Calculated properties

| crystal | symmetry | case | theory | remark | result | measured |
|---|---|---|---|---|---|---|
| Au3In2Sn | R32 | - | r2SCAN | - | density of states within about 0.2 eV of the Fermi level 0.376 states/eV per atom; Drude plasma energy (mean over directions) 7.334 eV; Drude plasma energy (in the basal plane) 6.825 eV; Drude plasma energy (along c) 8.258 eV; resistivity times mean free path, ρλ (mean over directions) 10.49 10⁻¹⁶ Ω m²; resistivity times mean free path, ρλ (in the basal plane) 12.01 10⁻¹⁶ Ω m² | - |
| BeAg2PbS4 | I-42m | - | MS2 | - | density of states within about 0.2 eV of the Fermi level 0.229 states/eV per atom | - |
| Sn2Hg3Se2Te3 | C2/m | - | LDA | - | density of states within about 0.2 eV of the Fermi level 0.282 states/eV per atom | - |
| Fe2 Ni1 Pd3 Pt2 | Amm2, #38 | - | MS-B86bl | - | density of states within about 0.2 eV of the Fermi level 0.871 states/eV per atom; spin polarisation near the Fermi level -41.07 %; largest spin moment on one atom 3.119 μB | - |
| Au1 Ni1 Sr1 Zn2 | Cmcm, #63 | - | PBEsol | doubtful | density of states within about 0.2 eV of the Fermi level 0.534 states/eV per atom | - |
| Cu1 Pd3 Sc4 | P4/mmm, #123 | - | HSE06 | doubtful | density of states within about 0.2 eV of the Fermi level 0.452 states/eV per atom | - |
| Cu1 Ge1 La1 | P-6m2, #187 | (0001) biaxial strain, ε = -0.75% | vdW-DF3-opt1 | - | density of states within about 0.2 eV of the Fermi level 0.672 states/eV per atom; mean Fermi velocity 2.657 10⁵ m/s; energy relative to the unstrained cell 1.920 meV/atom; mean in-plane stress, positive in tension -1.460 GPa | - |
| Au5Sn | R32 | - | TASK | - | density of states within about 0.2 eV of the Fermi level 0.253 states/eV per atom | - |
| tetrataenite (NiFe) | - | sheared by +1.2% between the [001] and [100] axes | HISS | doubtful: it relaxed to a cell whose proportions differ from the given one's by over 8% | density of states within about 0.2 eV of the Fermi level 0.172 states/eV per atom; spin polarisation near the Fermi level 16.36 %; largest spin moment on one atom 3.329 μB; energy relative to the unstrained cell -70.13 meV/atom; shear stress -3.129 GPa | unstrained NiFe (alloy, Fm-3m): ordered moment = 2.6 μB (for Fe, neutron diffuse scattering) |
| Ni2 W1 | Cmcm, #63 | - | BLYP | - | density of states within about 0.2 eV of the Fermi level 0.735 states/eV per atom | - |
| Bi2 Fe1 O6 Ti1 | R-3, #148 | (0001) biaxial strain, ε = +1.5% | PBEsol | - | density of states within about 0.2 eV of the Fermi level 0.301 states/eV per atom; spin polarisation near the Fermi level -99.95 %; largest spin moment on one atom 3.572 μB; energy relative to the unstrained cell 3.980 meV/atom; mean in-plane stress, positive in tension 4.078 GPa | - |
| ordered Sn₀.₅Si₁.₅GeC | Cm, #8 | - | r2SCAN | - | density of states within about 0.2 eV of the Fermi level 0.226 states/eV per atom | - |
| Ta2WMoN4 | P3m1 | at 4 GPa | PBEsol | - | density of states within about 0.2 eV of the Fermi level 0.295 states/eV per atom | - |
| Au1 Pd1 | Pmma, #51 | (100) slab, 11.7 Å thick | MS1 | - | density of states within about 0.2 eV of the Fermi level 0.844 states/eV per atom | - |
| AgCuIn | I4mm | - | LDA | - | density of states within about 0.2 eV of the Fermi level 0.239 states/eV per atom; mean Fermi velocity 12.41 10⁵ m/s | - |
| TiZr2Pt | Ama2 | - | HSE06 | - | density of states within about 0.2 eV of the Fermi level 0.782 states/eV per atom | - |